Ta4W2Mo3 [#164]; PET-MAD-S 1.6 (machine-learned potential); lowest ω_opt(Γ) (< 0 if imaginary): 79.71 cm-1
KInS [#11], +2% biaxial strain in the (001) plane; DFT (r2SCAN); lowest ω_opt(Γ) (< 0 if imaginary): 49.26 cm-1; mean high-frequency relative permittivity: 5.669; mean long-wavelength refractive index: 2.381
Ag3RbS2 [P-4m2], at 0.5 GPa; hybrid DFT (HSE06); lowest ω_opt(Γ) (< 0 if imaginary): -73.51 cm-1
WAs2 [P-6m2]; DFT (LDA); lowest ω_opt(Γ) (< 0 if imaginary): 183.1 cm-1
Li2O [Fm-3m], +2.4% biaxial strain in the (110) plane, other dimensions held; AM05; lowest ω_opt(Γ) (< 0 if imaginary): 371.9 cm-1; mean high-frequency relative permittivity: 2.897; mean long-wavelength refractive index: 1.702 [experiment: unstrained Li2O (Fm-3m): electronic permittivity = 2.68 (infrared reflectivity); unstrained Li2O (cubic, Fm-3m): refractive index = 1.644 (at 589 nm, 298 K)]
Sr2ZnSbAs [#36]; PET-OMat-S+D3(BJ) (machine-learned potential); lowest ω_opt(Γ) (< 0 if imaginary): 39.20 cm-1; isotropic average of the lattice thermal conductivity tensor at 300 K: 1.258 W/mK; average lattice thermal conductivity of the isotopically pure crystal at 300 K: 1.265 W/mK
PbCd2SeTe2 [#8], +1.5% uniaxial strain along [010], other dimensions held; DFT (r2SCAN); lowest ω_opt(Γ) (< 0 if imaginary): 25.20 cm-1; mean high-frequency relative permittivity: 7.441; mean long-wavelength refractive index: 2.728
Ta2V3Co [#166]; DFT (PBEsol); lowest ω_opt(Γ) (< 0 if imaginary): 137.8 cm-1
LiPd2Ni9 [P-3m1]; DFT (r2SCAN); lowest ω_opt(Γ) (< 0 if imaginary): 104.9 cm-1
ordered Sn0.5Ge0.5S2 [#82], +3% biaxial strain in the (100) plane; PET-OMAD-S (machine-learned potential); lowest ω_opt(Γ) (< 0 if imaginary): 62.88 cm-1
MnP-type VS, -1% biaxial strain in the (001) plane; DFT (PBEsol); lowest ω_opt(Γ) (< 0 if imaginary): 147.1 cm-1
cubic TiS2 [Fd-3m], +2.25% shear strain between [110] and [001]; DFT (r2SCAN); lowest ω_opt(Γ) (< 0 if imaginary): -59.75 cm-1
CsSnGaF6 [P1], -2.4% uniaxial strain along [001]; PET-MAD-S 1.6+D3(BJ) (machine-learned potential) (remark: doubtful: this method may have relaxed the cell to another structure than the given one); lowest ω_opt(Γ) (< 0 if imaginary): 37.22 cm-1
ordered Mo1.5W1.5Pt [#155], on the lattice of Ta3Mo3Pt2; DFT (r2SCAN); lowest ω_opt(Γ) (< 0 if imaginary): 75.42 cm-1
Hf2SnS5Se [P3m1]; r²SCAN+D3(BJ); lowest ω_opt(Γ) (< 0 if imaginary): 18.81 cm-1
2H-TaS2 [#194]; r²SCAN+D3(BJ); lowest ω_opt(Γ) (< 0 if imaginary): 25.77 cm-1
VMnIrNi [#47], +2% uniaxial strain along [100], other dimensions held; MACE-MPA-0 (machine-learned potential); lowest ω_opt(Γ) (< 0 if imaginary): 141.9 cm-1
Ti2ZnN [P63/mmc], -1% biaxial strain in the (0001) plane; hybrid DFT (HSE06); lowest ω_opt(Γ) (< 0 if imaginary): 86.81 cm-1
HgZn3STe3 [#156], +1.6% biaxial strain in the (10-10) plane; GAM; lowest ω_opt(Γ) (< 0 if imaginary): 23.48 cm-1
W2MoGeC4 [#156], on the lattice of W2MoSiC4; DFT (r2SCAN); lowest ω_opt(Γ) (< 0 if imaginary): 48.81 cm-1
CaHOF [R3m], +1.6% biaxial strain in the (0001) plane; hybrid DFT (HSE06); lowest ω_opt(Γ) (< 0 if imaginary): 223.9 cm-1
CsMg4PAs2 [#123], at 1.5 GPa; DFT (LDA); lowest ω_opt(Γ) (< 0 if imaginary): 57.11 cm-1
Na2LiAg3C6 [#155], +2.25% uniaxial strain along [11-20], other dimensions held; DFT (PBEsol); lowest ω_opt(Γ) (< 0 if imaginary): 35.03 cm-1; mean high-frequency relative permittivity: 3.766; mean long-wavelength refractive index: 1.940
Ti3Ag [#221]; DFT (PBEsol); lowest ω_opt(Γ) (< 0 if imaginary): 155.5 cm-1